First-principles data

Within rVV10+SOC, L10 AuCu is found to have an average volume per atom of 15.3 Å³/atom. In the lab, it shows a volume of 14.39 Å³/atom (diffraction).
Ti2FeCoIr2Al2 (space group P-4m2) was studied in r2SCAN, where its elastic constant C11 equals 398 GPa, its elastic constant C12 equals 112 GPa, its elastic constant C13 equals 149 GPa, its elastic constant C33 equals 360 GPa, its elastic constant C44 equals 144 GPa and its elastic constant C66 equals 105 GPa.
Electrons in the conduction band of orthorhombic antiperovskite Ca3GeO (space group Pnma, orthorhombic) was studied in r2SCAN+SOC (remark: The undoped crystal's own electrons and holes change the coefficient by 10 μV/K or more up to 10¹⁸ per cm³ at 600 K and up to 10¹⁹ at 900 K, and the second set's often at heavier doping and lower temperature too. Those values hang on the gap, and on giving electrons and holes the same relaxation time. r2SCAN usually makes a gap too narrow. HSE06 gives these bands a gap of 0.65 eV), where its thermopower S with 1e+18 carriers/cm³ at 600 K equals -336 μV K⁻¹, its thermopower S with 1e+19 carriers/cm³ at 600 K equals -275 μV K⁻¹, its thermopower S with 1e+20 carriers/cm³ at 600 K equals -119 μV K⁻¹ and its thermopower S with 1e+21 carriers/cm³ at 600 K equals -42 μV K⁻¹.
B4N2PAs (space group Cm, monoclinic) was studied in HSE06 (remark: doubtful: it includes the strain energy of another functional's geometry), where its enthalpy of formation equals -0.08 eV/atom.
A C–C defect pair (C_B–C_B) in h-BN (space group P63/mmc, hexagonal) was studied in HSE06, where its pairing energy for Fermi level at the valence band maximum (positive means attraction) equals -1.48 eV, its pairing energy for Fermi level in the middle of the gap (positive means attraction) equals -0.78 eV, its pairing energy for Fermi level at the conduction band minimum (positive means attraction) equals -0.12 eV and its pairing energy for neutral defects (positive means attraction) equals -0.09 eV.
Within r2SCAN, SrLa2Sc2O7 (space group I4/mmm, tetragonal) is found to have a VB1–VB2 splitting of 0.00 eV.
A neutral Sn vacancy in SnCo3Ge2 (space group P6/mmm) (36-atom cell, from the pure elements) was studied in PET-OMat-S (machine-learned potential), where its defect formation energy equals 2.50 eV.
La2PdAu3Ge4 (space group P4mm, tetragonal) was studied in r2SCAN, where its D(EF) with spin-orbit interaction equals 0.38 per eV per atom.
Within r2SCAN, TiNi15Ge4 (space group P4/mmm, tetragonal) is found to have a g(EF) of 0.50 per eV per atom.
GaAlSb2 (space group P-4m2) was studied in r2SCAN, where its enthalpy of formation equals -0.25 eV/atom.
NaCr(CO3)2 (space group R-3, rhombohedral) was studied in r2SCAN+U, where its closest C–O contact distance equals 1.28 Å, its closest Cr–O contact distance equals 1.99 Å and its closest Na–O contact distance equals 2.38 Å.
Within optB86b-vdW, langbeinite Tl2Cd2(SO4)3 is found to have an elastic stiffness coefficient c33 of 65.4 GPa, an elastic stiffness coefficient c44 of 19.4 GPa and an elastic stiffness coefficient c66 of 19.4 GPa. Experiment gives it a C44 of 19.5 GPa (I (cubic), single crystal, Brillouin scattering).
La2Pt3Zn5 (space group Ibam, orthorhombic) was studied in r2SCAN, where its computed SOC-corrected band gap equals 0.00 eV.
Within HSE06+SOC, valence-band holes in AgGe2BO6 (space group C2/c, monoclinic) (remark: The holes are so heavy that they may hop rather than move in bands, which the calculation assumes) is found to have a thermopower S with 1e+18 carriers/cm³ at 300 K of 805 μV K⁻¹, a thermopower S with 1e+19 carriers/cm³ at 300 K of 607 μV K⁻¹, a thermopower S with 1e+20 carriers/cm³ at 300 K of 408 μV K⁻¹ and a thermopower S with 1e+21 carriers/cm³ at 300 K of 207 μV K⁻¹.
CrPt2Zn (space group P4/mmm, tetragonal) was studied in r2SCAN, where its volumetric mass density equals 14.73 g/cm^3, its mean nearest-neighbour (NN) spacing equals 2.680 Å, its unit-cell parameter a equals 2.805 Å, its c-axis length equals 7.268 Å and its mean distance d_avg of the 12 nearest atoms from the Zn site equals 2.715 Å.
Within r2SCAN, NdCu2In (space group Fm-3m, cubic) is found to have an ωp of 4.43 eV, a Fermi velocity vF (rms) of 6.66 ×10⁵ m/s and a bulk resistivity × electron mean free path of 17.2 ×10⁻¹⁶ Ω m².